## silver(III) oxide (Fdd2, No. 43), [001] axis strained uniaxially by +1.5%
vdW-DF2 results
strain energy: 0.302 meV per atom
tension-positive uniaxial stress: 0.429 GPa

## germanium (P4₂/mnm, No. 136)
r²SCAN results
conduction-band effective mass parallel to the ab plane: 0.19 mₑ
electron effective mass m_e* along the c direction: 0.22 mₑ
experiment: Ge (Fd-3m): electron mass 0.082 m_e (light electrons (smaller of two masses))

## Ba₃GeN (Pm3̄m, No. 221), in the unit cell of Ba₃SnN
LAK results
D(E) averaged from about 0.2 eV below to about 0.2 eV above E_F: 1.547 states/eV per atom

## monoclinic gallium oxide, (Cl_{O}–Si_{Ga}) defect complex
HSE06 results
magnetic moment (q = +2): 0 Bohr magnetons

## cubic iron diselenide
r²SCAN results
nearest-neighbour Fe–Se distance: 2.40 Å

## In₄HgTe₃ (P2/c, No. 13)
r2SCAN+rVV10 results
vib. free energy (50 K): 12 meV per atom
vib. free energy (100 K): 1 meV per atom
vib. free energy (200 K): -35 meV per atom
vib. free energy (298 K): -84 meV per atom
vib. free energy (600 K): -278 meV per atom
vib. free energy (1000 K): -595 meV per atom

## nitrous oxide (Pnma, No. 62)
rev-vdW-DF2 results
ΔE_f: 0.0 eV/atom

## C30H28Cl2N4O2Pt (P-1)
r2SCAN+rVV10 results
E_coh (SOC): 4.98 eV/atom

## SnBeSb₂ (I4̄2d, No. 122)
GW (G0W0 from HSE06) results
calculated minimum direct band gap: 0.99 eV
quasiparticle weight at the valence band maximum: 0.79
CBM quasiparticle weight Z: 0.79

## VSbO2 (C2/m)
r2SCAN+U results
C46: -5.2 GPa

## chalcopyrite silver indium sulfide (I4̄2d, No. 122), Sr_{Ag}
HSE06 results
transition level ε(+/0) measured from the VBM: 1.51 eV
donor ionization energy (+/0): 0.02 eV

## Ta₃O₆N (Cm, No. 8), electrons as charge carriers
r2SCAN+SOC results
600 K Seebeck coefficient when doped to 1e+18 carriers per cubic centimeter: -592 μV K⁻¹
600 K Seebeck coefficient when doped to 1e+19 carriers per cubic centimeter: -394 μV K⁻¹
600 K Seebeck coefficient when doped to 1e+20 carriers per cubic centimeter: -201 μV K⁻¹

## interface between Ga₀.₆Si₀.₄O₁.₄₆N₀.₁₆ and 4H-SiC
r2SCAN with hybrid band edges results
remark: a learned potential made the glass
valence band offset (barrier for holes from 4H-SiC into Ga₀.₆Si₀.₄O₁.₄₆N₀.₁₆): 2.22 eV

## Ca2AuAl (Amm2)
r²SCAN results
R at λ = 450 nm: 50 %
R at λ = 550 nm: 63 %
R at λ = 633 nm: 66 %
R at λ = 650 nm: 67 %

## CuCoZr₄ (P4/mcc, No. 124)
r²SCAN results
orbital-resolved DOS at E_F for Zr 4d (eV⁻¹ per Zr atom): 0.99
orbital-resolved DOS at E_F for Co 3d (eV⁻¹ per Co atom): 0.69
orbital-resolved DOS at E_F for Cu 3d (eV⁻¹ per Cu atom): 0.094

## AlGa₂Ni₄Sc (R3̄m, No. 166)
r²SCAN results
bulk elastic modulus: 151 GPa

## Ta4Nb2Mn7 (R-3m)
r²SCAN results
magnetic moment: 0.0 μB per atom

## Cs₂Fr₂Se (R3̄m, No. 166)
r²SCAN results
modulus of rigidity (G): 2 GPa
elastic modulus: 5 GPa

## Fe₄NiCuO₈ (C2/m, No. 12)
r2SCAN+U results
ΔE_hull: 15 meV per atom
calculated density: 5.36 g/cm³
experiment: Cu0.5Ni0.5Fe2O4 (alloy, spinel, Fd-3m): density 5.36 g/cm³ (ceramic, 298 K, X-ray density, X-ray diffraction)

## NbLuRa₂O₆ (Fm3̄m, No. 225)
r²SCAN results
energy separation between the two highest valence bands: 0.00 eV

## carbon ditelluride (Pbcn, No. 60)
GLLB-SC results
calculated lowest direct bandgap: 1.597 eV

## sodalite-type WAl₆Ca₄O₁₆ (I4̄3m, No. 217)
MS2 results
cell parameter a: 9.364 Å
experiment: a = 9.29 Å (diffraction)

## BaPb2BrF5 (P4/nmm)
r²SCAN results
rms displacement of F along c at 298 K: 0.130 Å
root-mean-square displacement of fluorine perpendicular to the c axis at 298 K: 0.132 Å

## B2 neptunium monotelluride
r2SCAN+rVV10 results
absorptive part of the interband relative permittivity at 3 eV: 8.2
absorptive part of the interband relative permittivity at 5 eV: 13